face-centered cubic Pt (111) contact on cubic CdS (111)B, coincidence cell 2; r²SCAN+rVV10 with HSE06 band edges (remark: this method failed a lab check: a barrier's change between two metals on one substrate); n-type Schottky barrier 0.181 eV; p-type Schottky barrier 1.93 eV [experimental value: Pt on CdS: Schottky barrier for electrons 1.1 eV (n-type)]
rutile SnO2, F_O-V_Sn complex; HSE (remark: F_O–v_Sn can rearrange into a lower defect); trap level E_t − E_v (3-/2-) 2.17 eV; trap depth E_c − E_t (3-/2-) 0.67 eV
Ta6Mn5Co [Immm]; r²SCAN; net spin moment 0.1 μB/atom
chalcopyrite CuInTe2 (110)/cubic ZnTe (110) stack; r²SCAN+rVV10 with HSE06 band edges (remark: this method missed its lab check); conduction band offset E_c(CuInTe2) − E_c(ZnTe) -0.81 eV
Pd4PtCu7 [P-3m1]; r²SCAN; stiffness coefficient c11 286 GPa; stiffness coefficient c12 126 GPa; stiffness coefficient c13 123 GPa; stiffness coefficient c33 295 GPa; stiffness coefficient c44 56.6 GPa; stiffness coefficient c14 27.4 GPa
MgCd [Pmma]; r²SCAN; volume per atom 21 Å³/atom [experimental value: volume 21.31 Å³/atom (diffraction)]
GdYFe2O6 [Pmc21]; r²SCAN+U; effective mass of holes in the c direction 2.4 m0; effective mass of holes in the b direction 2.6 m0; hole effective mass along [100] 2.7 m0
Hf3VN [Pm-3m]; GGA-PBEsol (remark: without LO-TO splitting); top zone-centre optical mode 581 cm⁻¹
antifluorite Mg2Sn; r²SCAN shifted to the HSE06 gap; absorption coefficient at 589 nm from direct transitions 21 per μm; ideal solar cell efficiency for a 0.5 μm thick absorber with direct absorption only 0.1 %
K4Ac3BiO8 [R-3m]; r²SCAN; in-plane (ab) electron effective mass 5.6 m0; electron effective mass along c 2.8 m0
Zn2TeF8 [C2/m]; HSE; computed E_g (direct) 4.52 eV; computed energy gap including spin-orbit interaction 3.80 eV; computed minimum direct band gap with spin-orbit coupling 4.45 eV
HgRh2Se4 [Fd-3m], V_Hg; r²SCAN with HSE06 band edges (remark: further charges may be stable); trap level E_t − E_v (2-/1-) 0.60 eV; trap depth E_c − E_t (2-/1-) 0.35 eV